r2SCAN+rVV10 predicts that Li2YS2 (P-3m1) has a plasma energy (minimum over polarisation directions) of 0.76 eV, a flat-surface solar absorptance of 57 %, a plasmonic FOM (−Re ε/Im ε) at 633 nm of 0.00 and a reflectivity R(λ = 633 nm) of 39 %. r²SCAN predicts that Au3K2 (Immm, #71) has an atomic volume of 27.0 Å³/atom. As measured, it has a volume of 27.04 Å³/atom (diffraction). r2SCAN+rVV10 gives TlOCl (Pmmn) a theoretical band gap of 1.08 eV. r2SCAN+rVV10 gives CsAu3S2 (P-3m1) a mean refractive index change per unit pressure of 95.66 10⁻³ per GPa, a maximum stress-optic coefficient of 121.9 per TPa, a maximum acousto-optic figure of merit M_2 for longitudinal waves of 626.9 10⁻¹⁵ s³/kg and a highest value of the Brillouin figure n⁷p²/(ρv) of 2347.4 10⁻⁹ m² s/kg. r2SCAN+D3(BJ) gives Te substituting for S in HfSSe (P21/m) (1 in 8) a ΔE_sub of 1.48 eV. r²SCAN predicts that AlBa2Li6 (P-3m1, #164) has an atomic volume of 30.6 Å³/atom. r2SCAN+rVV10 predicts that thallium bismuth sulfide (TlBiS2) (R-3m, #166) has a wavenumber of the lowest optical phonon at the Γ point of 42 cm^-1, a highest optical phonon frequency for q → 0 including the nonanalytic term of 246 cm^-1 and an average polar-mode frequency ⟨ω⟩ of 78 cm^-1. GW (G0W0 from PBE) gives W2SSeTe2 (P3m1, #156) (-3% (0001) biaxial strain) a theoretical band gap of 1.05 eV. r2SCAN+D4 predicts that C2N4TeS (Cm, #8) has a D_calc of 3.15 g/cm³ and an energy relative to the most stable decomposition products of 455 meV per atom. HSE06 predicts that YCI (C2/m, #12) has a theoretical band gap of 0.00 eV. Experimentally, YCI (C2/m) has a band gap of 0 eV (a metal, no gap). PBEsol+DMFT at 600 K predicts that OsFeSr2O6 (I4/m, #87) (double counting: following, kelvin: 600) has a share of the density of states projected onto magnetic ions at the poorer gap edge in dynamical mean-field theory (0 if there is no gap or a wide band sets it) of 0.0 %. PBEsol gives CsRb3H4 (Pm-3m) (-0.75% uniaxial strain along [110]) an atomic volume of 27.3 Å³/atom. r2SCAN+U gives NbFeLiO4 (Imm2, #44) a maximum atomic magnetic moment μ_max of 3.42 μB, a saturation magnetic polarisation J_s of 0.00 T and an energy of the lowest non-ferromagnetic order relative to the ferromagnetic state of -35.1 meV per magnetic atom. r²SCAN predicts that Gd2ONF (P2/m, #10) has an atomic volume of 14.5 Å³/atom. r²SCAN predicts that FeBiO2S (P4mm, #99) has a maximum site-projected spin moment of 3.684 μB. r²SCAN gives Li3AlP2 (P-4m2) (temperature: 600, doping: 20) a ratio of best-axis to polycrystalline power factor (p-type) of 1.09. r²SCAN gives NbPa3S4 (R-3m, #166) (remark: the magnetic order is undecided) a maximum atomic magnetic moment μ_max of 0.68 μB, a saturation magnetic polarisation J_s of 0.11 T, a spin polarization ratio at the Fermi energy (absolute value) of 57 % and an energy of the lowest non-ferromagnetic order relative to the ferromagnetic state of -4 meV per magnetic atom. PBEsol predicts that SiGe (P-3m1, #164) has a shear modulus (VRH average) of 53.07 GPa, an E_VRH of 130.7 GPa, a C11 of 159.3 GPa, a C12 of 49.97 GPa, a C13 of 31.52 GPa and a C33 of 185.6 GPa. r²SCAN gives rock-salt CoO (Fm-3m) a Li storage capacity down to 1.5 V of 715 mAh/g and a volumetric change when discharged against lithium to a 1.5 V cut-off of 84 %. r²SCAN gives inverse spinel magnesium orthostannate (Imma, #74) an electron effective mass of 0.34 m₀. HSE06 gives PtGeSe (Pca2_1, #29) a theoretical minimum vertical gap between the valence and conduction bands of 1.55 eV, a D_calc of 10.48 g/cm³ and an energy relative to the most stable decomposition products of -172 meV per atom. In experiments on PtGeSe (Pca21), the density is 10.57 g/cm³ (X-ray density). r²SCAN gives YCsO2 (P6_3/mmc, #194) an atomic volume of 18.5 Å³/atom. VASP (PBEsol with hybrid band edges) predicts that aluminum-doped 4H-SiC with a doping concentration of 10^20.2 cm⁻³, grown at 1800 °C, an anion share of 0.8 and a hydrogen pressure of 10^0 bar (remark: hydrogen from H2 or its compound with the anion, whichever gives it the lower chemical potential) has a log10 hole carrier concentration (cm-3) of 17.50 and a dopant supersaturation of 0.281 eV. phonons alone in r2SCAN, at 300 K predicts that MgLa2Si2Te2 (R-3m, #166) has an electron MFP at 300 K from r²SCAN of 7.3 nm.